tetragonal aluminum thiophosphate (space group P-42c, no. 112), sulfur antisite on the aluminum site (SAl)
functional: r2SCAN+rVV10 with HSE06 band edges
number of unpaired electrons in the +1 charge state: 0.00
number of unpaired electrons in the 0 charge state: 1
number of unpaired electrons in the -1 charge state: 0.00

c-zirconium(IV) nitride (space group I-43d, no. 220), (110) biaxial strain, ε = -0.5%
functional: r2SCAN
lowest zone-center optical phonon frequency (negative if imaginary): 128.6 cm⁻¹

Sc4CoIr2Zn (space group R-3m), 193Ir Mössbauer spectrum
functional: r2SCAN
δ(Ir) relative to metallic Ir: 2.03 mm/s

gamma-calcium orthogermanate, nitrogen replacing oxygen (NO), Wyckoff 4c, x = 0.41, y = 0.25, z = 0.26
functional: r2SCAN with HSE06 band edges
zero-phonon energy for hole capture at a centre of charge -1: 2.81 eV
relaxation energy E_rel (hole capture, initial charge -1): 1.03 eV
mean phonon energy ħω for hole capture at q = -1: 58 meV
lower limit on the Huang–Rhys factor for hole capture by a center of charge -1: 17.6
PL band maximum ħω_max for radiative capture of a VBM hole in charge state -1: 1.78 eV

Ba2Sn4Bi5 (space group C2/m)
functional: r2SCAN+rVV10
absorptive part of the interband relative permittivity at 0.5 eV: 87
absorptive part of the interband relative permittivity at 0.75 eV: 64
absorptive part of the interband relative permittivity at 1 eV: 49
absorptive part of the interband relative permittivity at 1.25 eV: 36
absorptive part of the interband relative permittivity at 1.5 eV: 29
absorptive part of the interband relative permittivity at 2 eV: 21

triclinic CaZrGeO5 (space group P-1, no. 2), lithium replacing calcium (LiCa)
functional: r2SCAN with HSE06 band edges
remark: further charges may be stable
free-to-bound emission linewidth at room temperature (electron capture in charge state 0): 0.77 eV

trigonal sodium indium chloride (Na3InCl6) (space group P-31c, no. 163), T = 300 K
functional: r2SCAN+rVV10
lattice thermal conductivity: 0.93 W m⁻¹ K⁻¹
isotopically pure lattice thermal conductivity: 0.93 W m⁻¹ K⁻¹
lattice contribution to the thermal conductivity with 100 nm grains: 0.79 W m⁻¹ K⁻¹
lattice thermal diffusivity (D_lat): 0.59 mm²/s
volumetric heat capacity at constant volume: 1.58 MJ/(m³ K)
heat-capacity-weighted anharmonic linewidth (% of frequency): 6.1

wurtzite cadmium selenide (space group P63mc, no. 186)
functional: HSE06 with spin–orbit coupling
undoped thermopower at 900 K with ∇T along a: -618 μV/K
intrinsic Seebeck coefficient along the c axis at 900 K: -647 μV/K

triclinic La2SiO4(CO3) (space group P-1, no. 2)
functional: r2SCAN
cv at 298 K: 0.433 kJ/(kg K)

EuZnSi (space group P63/mmc)
functional: r2SCAN
ωp: 2.28 eV
RMS Fermi velocity: 2.70 ×10⁵ m/s
ρλ: 29.2 ×10⁻¹⁶ Ω m²
lowest Drude plasma frequency: 1.70 eV
highest plasma frequency ωp in any direction: 2.52 eV
best-axis ρλ: 24.3 ×10⁻¹⁶ Ω m²

C11b tungsten disilicide
functional: RPBE
shear modulus (isotropic average): 185 GPa
polycrystalline Young's modulus E: 431 GPa
isotropic Poisson's ratio: 0.163
single-crystal elastic constant C11: 409 GPa
single-crystal elastic constant C12: 112 GPa
single-crystal elastic constant C13: 90.1 GPa
experimental value: shear modulus 204 GPa, Young's modulus 468 GPa, Poisson's ratio 0.14, C11 442.8 GPa, C12 121.7 GPa, C13 81 GPa

C15H14CoN2O4 (space group P-1)
functional: r2SCAN+rVV10
Co-site Vzz: -16.1 ×10²¹ V/m²
asymmetry parameter η of the Co EFG tensor: 0.14
magnitude of the Co quadrupole coupling constant: 164 MHz
max. NQR freq. (Co): 35.1 MHz